Simulation summary

Crystal & Space group & Case & Functional & Result & experiment \\
\hline
wurtzite CdS & - & external pressure of 1.5 GPa & PBEsol & elastic constant C$_{13}$ 53.05 GPa; elastic constant C$_{33}$ 101.1 GPa; elastic constant C$_{44}$ 13.98 GPa; VRH Poisson's ratio 0.391; polycrystalline longitudinal elastic wave velocity v$_{l}$ 4.265 km s⁻¹; polycrystalline transverse sound velocity 1.806 km s⁻¹ & CdS (P63mc) at ambient pressure: C33 = 93.8 GPa, C44 = 15 GPa, Poisson's ratio = 0.364 (isotropic average of measured elastic constants), longitudinal speed of sound = 4.5 km/s (300 K), transverse speed of sound = 1.79 km/s; CdS (hexagonal (6mm), P63mc) at ambient pressure: C13 = 46.4 GPa (single crystal) \\
ordered InSe$_{0.5}$S$_{0.5}$ & R3m, #160 & - & LDA & elastic constant C$_{13}$ 15.53 GPa; elastic constant C$_{33}$ 36.96 GPa; elastic constant C$_{44}$ 11.68 GPa; VRH Poisson's ratio 0.268 & - \\
YAlN2 & P3m1 & -1.5% biaxial strain in the (0001) plane & PBEsol & elastic constant C$_{13}$ 115.5 GPa; elastic constant C$_{33}$ 233.8 GPa; elastic constant C$_{44}$ 23.50 GPa; strain energy per atom 3.617 meV per atom; avg. in-plane stress (+ = tension) -2.686 GPa; VRH Poisson's ratio 0.377 & - \\
CdBeSSe & P3m1 & - & PBEsol & elastic constant C$_{13}$ 43.02 GPa; elastic constant C$_{33}$ 155.1 GPa; elastic constant C$_{44}$ 22.68 GPa; VRH Poisson's ratio 0.319; polycrystalline longitudinal elastic wave velocity v$_{l}$ 4.665 km s⁻¹; polycrystalline transverse sound velocity 2.407 km s⁻¹ & - \\
NbAl & I41/amd & - & PBEsol & elastic constant C$_{13}$ 100.5 GPa; elastic constant C$_{33}$ 253.1 GPa; elastic constant C$_{44}$ 66.84 GPa; VRH Poisson's ratio 0.323 & - \\
AlB2-type ScB2 & P6/mmm & - & PBEsol & elastic constant C$_{13}$ 76.39 GPa; elastic constant C$_{33}$ 381.8 GPa; elastic constant C$_{44}$ 195.2 GPa; VRH Poisson's ratio 0.121; polycrystalline longitudinal elastic wave velocity v$_{l}$ 11.21 km s⁻¹; polycrystalline transverse sound velocity 7.362 km s⁻¹ & - \\
Nb$_{2}$Si & P$\bar{3}$m1, #164 & - & r2SCAN & elastic constant C$_{13}$ 127.0 GPa; elastic constant C$_{33}$ 263.9 GPa; elastic constant C$_{44}$ 70.88 GPa; Drude plasma energy ħω_p averaged over directions 5.141 eV; ab-plane unscreened plasma frequency 5.476 eV; c-axis unscreened plasma energy 4.393 eV & - \\
D022 TaNi3 & I4/mmm & - & PBEsol & elastic constant C$_{13}$ 186.6 GPa; elastic constant C$_{33}$ 356.2 GPa; elastic constant C$_{44}$ 133.3 GPa; VRH Poisson's ratio 0.314; polycrystalline longitudinal elastic wave velocity v$_{l}$ 5.550 km s⁻¹; polycrystalline transverse sound velocity 2.888 km s⁻¹ & - \\
Ca2AsBr & R-3m & - & PBEsol+D3 & elastic constant C$_{13}$ 26.56 GPa; elastic constant C$_{33}$ 56.39 GPa; elastic constant C$_{44}$ 27.51 GPa; VRH Poisson's ratio 0.243; polycrystalline longitudinal elastic wave velocity v$_{l}$ 4.468 km s⁻¹; polycrystalline transverse sound velocity 2.602 km s⁻¹ & - \\
ordered Sc$_{0.5}$In$_{0.5}$N & P4/mmm, #123 & - & PBEsol & elastic constant C$_{13}$ 128.1 GPa; elastic constant C$_{33}$ 309.9 GPa; elastic constant C$_{44}$ 130.1 GPa; VRH Poisson's ratio 0.242; polycrystalline longitudinal elastic wave velocity v$_{l}$ 7.368 km s⁻¹; polycrystalline transverse sound velocity 4.295 km s⁻¹ & - \\
AlB2-type VB$_{2}$ & P6/mmm, #191 & external pressure of 10 GPa & PBEsol & elastic constant C$_{13}$ 163.7 GPa; elastic constant C$_{33}$ 568.0 GPa; elastic constant C$_{44}$ 271.6 GPa; VRH Poisson's ratio 0.176; polycrystalline longitudinal elastic wave velocity v$_{l}$ 11.46 km s⁻¹; polycrystalline transverse sound velocity 7.182 km s⁻¹ & - \\
ScC2 & P6/mmm & - & PBEsol & elastic constant C$_{13}$ 162.0 GPa; elastic constant C$_{33}$ 337.6 GPa; elastic constant C$_{44}$ 157.7 GPa; VRH Poisson's ratio 0.233; polycrystalline longitudinal elastic wave velocity v$_{l}$ 10.21 km s⁻¹; polycrystalline transverse sound velocity 6.020 km s⁻¹ & - \\
TaZrC$_{2}$ & P4/mmm, #123 & - & r2SCAN & elastic constant C$_{13}$ 119.3 GPa; elastic constant C$_{33}$ 633.7 GPa; elastic constant C$_{44}$ 195.1 GPa; Drude plasma energy ħω_p averaged over directions 6.509 eV; ab-plane unscreened plasma frequency 6.387 eV; c-axis unscreened plasma energy 6.745 eV & - \\
AlBNP & P3m1 & - & PBEsol & elastic constant C$_{13}$ 60.28 GPa; elastic constant C$_{33}$ 392.4 GPa; elastic constant C$_{44}$ 78.08 GPa; VRH Poisson's ratio 0.227; polycrystalline longitudinal elastic wave velocity v$_{l}$ 10.39 km s⁻¹; polycrystalline transverse sound velocity 6.178 km s⁻¹ & - \\
Os & P6$_{3}$/mmc, #194 & - & PBEsol & elastic constant C$_{13}$ 251.1 GPa; elastic constant C$_{33}$ 889.9 GPa; elastic constant C$_{44}$ 273.4 GPa; VRH Poisson's ratio 0.241; polycrystalline longitudinal elastic wave velocity v$_{l}$ 5.992 km s⁻¹; polycrystalline transverse sound velocity 3.501 km s⁻¹ & C13 = 217.8 GPa (single crystal, 300 K), C33 = 819.9 GPa (single crystal, 300 K), C44 = 259.2 GPa (single crystal, 300 K), Poisson's ratio = 0.253 (A3 (hcp)), longitudinal speed of sound = 5750 m/s (polycrystal, 293 K), transverse speed of sound = 3340 m/s (hcp) \\
HfMoCO & P3m1 & - & PBEsol & elastic constant C$_{13}$ 142.6 GPa; elastic constant C$_{33}$ 558.5 GPa; elastic constant C$_{44}$ 109.0 GPa; Drude plasma energy ħω_p averaged over directions 2.469 eV; ab-plane unscreened plasma frequency 2.954 eV; c-axis unscreened plasma energy 0.917 eV & - \\